{"formula": "intermetallic Pd12CuZn3", "sg": "P4/mmm, No. 123", "xc": "DFT (r2SCAN)", "reflectance (450 nm) [%]": 61, "reflectance (550 nm) [%]": 63, "reflectance (633 nm) [%]": 65, "reflectance (650 nm) [%]": 66}
{"formula": "LaB6 (lanthanum hexaboride)", "sg": "Pm-3m, No. 221", "xc": "DFT (r2SCAN)", "volume [Å³/atom]": 10.2, "expt.": "volume = 10.26 Å³/atom (diffraction)"}
{"formula": "intermetallic ScMgSn", "sg": "Pnma, No. 62", "xc": "DFT (r2SCAN)", "states at the Fermi level per eV per atom of its element (Sc 3d)": 1.25, "states at the Fermi level per eV per atom of its element (Sn 5s)": 0.011, "states at the Fermi level per eV per atom of its element (Sn 5p)": 0.11}
{"formula": "thallium lanthanum actinium sulfide (Tl3La2AcS6)", "sg": "C2/m, No. 12", "xc": "r²SCAN+rVV10", "electron mass (at 2° from a) [m_e]": 1.3, "electron mass (along b) [m_e]": 1.5, "electron mass (at 2° from the normal to the ab plane) [m_e]": 1.9}
{"formula": "zinc beryllium oxide (Zn3BeO4)", "sg": "I-42m, No. 121", "xc": "hybrid DFT (HSE06)", "theoretical least direct gap [eV]": 3.39, "theoretical band gap with spin-orbit coupling [eV]": 3.37}
{"formula": "strontium nickel carbide (SrNi4C)", "sg": "P6/mmm, No. 191", "xc": "DFT (r2SCAN)", "electrons per atom (filled shells, Ni 3d)": 8.8, "band centre from the Fermi level (filled shells, Ni 3d) [eV]": -1.98, "electrons per atom (filled shells, C 2p)": 3.6, "band centre from the Fermi level (filled shells, C 2p) [eV]": -5.39}
{"formula": "LiNa2Nb2O6Ta", "sg": "P6_3/mmc, No. 194", "case": "(0001) surface plane", "xc": "DFT (r2SCAN)", "surface energy [J/m2]": 1.09}
{"formula": "MnO6SrTe", "sg": "P312, No. 149", "xc": "r²SCAN+U", "distance to the next valence band of its spin [eV]": 0.01}